We ran r²SCAN+SOC on tetragonal Ti2MnPtC in P4/mmm and found that its Pt orbital moment for magnetization along the c axis is 0.033 Bohr magnetons and its Pt orbital moment for magnetization along the a axis is 0.027 Bohr magnetons.
We ran r²SCAN on cubic Sc2RuHg in Fm-3m and found that its atomic volume is 18.6 Å3/atom.
We ran rVV10 on orthorhombic C7F9N in Fdd2 and found that its atomic volume is 12.4 Å3/atom.
When tetragonal KNa2MnS4 in I-42m is calculated with r²SCAN+rVV10 shifted to the HSE06 gap, the long-wavelength refractive index is 2.32, the electronic contribution to the dielectric constant is 5.37, the refractive index at 589 nm is 3.09, the long-wavelength refractive-index anisotropy is 0.053, the birefringence value (Δn) at λ = 589 nm is 0.175 and the direct absorption edge (α = 1 μm⁻¹) is 2.01 eV.
When CaSc3Se4 in Cmmm is calculated with r²SCAN, the ΔHf is -1.90 eV atom⁻¹.
We ran r²SCAN+rVV10 shifted to the HSE06 gap on rhombohedral KPb2InBr6 in R3 and found that its refractive index for 589 nm light polarised normal to the c axis is 2.24 and its RI at 589 nm (along c) is 2.18.
When Co3Ga in P63/mmc is calculated with r²SCAN, the reflectivity at 450 nm is 57 %, the reflectivity at 550 nm is 64 %, the reflectivity at 633 nm is 67 % and the reflectivity at 650 nm is 68 %.
We ran r²SCAN+rVV10 on Ba6N3I2Cl in P-3m1 and found that its magnitude of the Cl quadrupole coupling constant is 1.58 MHz and its highest zero-field quadrupole resonance frequency of the Cl nuclei is 0.788 MHz.
We ran GGA-PBEsol on Ba at the Cs position (Ba_Cs) (3-fold site) in triclinic Cs4In2S5 in P-1 (1 in 16) and found that its energy of substitution is -0.16 eV.
We ran r²SCAN on hexagonal Nd4MnOSe6 in P6_3mc (at 300 K) and found that its κL along a is 0.47 W/m·K, its LTC along the b-axis is 0.47 W/m·K and its lattice thermal conductivity along [001] is 0.65 W/m·K.
We ran r²SCAN on hexagonal Zr2V3Fe in P6_3/mmc and found that its Drude plasma frequency is 2.10 eV, its rms Fermi velocity ⟨v_F²⟩^(1/2) is 1.82 ×10⁵ m/s, its ρ0 × λ is 21.8 ×10⁻¹⁶ Ω m², its ħω_p,min is 1.97 eV, its highest plasma frequency ωp in any direction is 2.16 eV and its electrical resistivity times electron mean free path (ρ·λ) for transport along the best axis is 20.8 ×10⁻¹⁶ Ω m².
We ran r²SCAN+U on tetragonal ordered Cs2.75Li0.25MnO4 in I-42m and found that its magnitude of the Mn quadrupole coupling constant is 3.74 MHz and its highest zero-field quadrupole resonance frequency of the Mn nuclei is 1.08 MHz.
When Ba2GeSe2S2 in P21/m is calculated with r²SCAN+rVV10 and r²SCAN, the frequency ω of the strongest infrared-active mode is 286 cm-1, the IIR of the strongest band is 272 km/mol, the ΣI_IR is 1551 km/mol and the wavenumber of the highest-lying longitudinal polar phonon is 409 cm-1.
When the (011) facet of triclinic AgCoPO4 in P-1 (2 O termination above AgCoP, from the bulk band edges) is calculated with HSE, the VBM depth below vacuum is 7.48 eV.
When C20H13Br2P (P-1) is measured, the volume is 11.92 Å³/atom (170 K, diffraction). When C20H13Br2P in P-1 is calculated with rVV10, the atomic volume is 11.4 Å3/atom.
When trigonal Li4NiCuN2 in P-3m1 (u: 7.5, double counting: fixed, bands: r2scan, kelvin: 600) is calculated with r²SCAN+DMFT at 600 K with U = 7.5 eV and a fixed double counting, paramagnetic, the DMFT bandgap Eg in the PM phase is 0.0 eV, the largest long-lived local moment along one axis in paramagnetic DMFT is 0.68 Bohr magnetons and the maximum DMFT instantaneous local moment √⟨m_z²⟩ is 1.08 Bohr magnetons.